Calculated properties

GAM gives NaClF2 in P6_3/mmc a ΔHf of -1.61 eV per atom.
r2SCAN+rVV10 shifted to the HSE06 gap predicts that Sb3AsSe6 in P2_1/m has a long-wavelength index of refraction of 4.13, an ion-clamped dielectric constant of 17.0, a refractive index n (λ = 589 nm) of 4.44, a zero-frequency electronic birefringence Δn(0) of 0.729, an optical anisotropy Δn (589 nm) of 0.893 and a lowest photon energy with direct absorption coefficient α_dir ≥ 1 μm⁻¹ of 0.58 eV.
r2SCAN meta-GGA predicts that Na2LiPdF6 in P21/c has a density of states effective mass for electrons of 17 m₀, a CB effective density of states at 300 K of 1.8e+21 cm^-3, an energy distance to the next-lowest conduction band with the same spin orientation of 0.00 eV, an energy of the opposite-spin conduction band minimum above the CBM of 0.47 eV, a hole eff. mass of 9.2 m₀ and a density of states effective mass of holes of 5.3 m₀.
LAK gives C in Fd-3m a mean atomic volume of 5.7 A^3/atom. In the lab, it shows a volume of 5.67 Å³/atom (diffraction).
r2SCAN meta-GGA gives BaLa4Al5 in P4/mmm a Ba 5p PDOS per atom integrated over occupied states of 5.9, an EF-referenced center of mass of the occupied Ba 5p partial DOS of -13.91 eV, a La 5d PDOS per atom integrated over occupied states of 2.3, an EF-referenced center of mass of the occupied La 5d partial DOS of -1.88 eV, a La 4f PDOS per atom integrated over occupied states of 0.2 and an EF-referenced center of mass of the occupied La 4f partial DOS of -0.98 eV.
r2SCAN meta-GGA gives Ca2Ag2Al in C2/m an ε2^inter(3 eV) of 4.0 and an ε2^inter(5 eV) of 4.0.
HSE06 hybrid DFT predicts that Al2Si2O7 in C2/m has a theoretical direct band gap of 7.35 eV, a D_calc of 3.45 g/cm³ and a decomposition energy ΔEd (compound minus competing phases) of 94 meV/atom. Experiment gives Al2Si2O7 (metakaolinite) a density of 2.6 g/cm³ (298 K).
r2SCAN+rVV10 predicts that Rb2Cu2USe4 in C2/m has a maximum spin moment within an atomic sphere of 2.04 μ_B.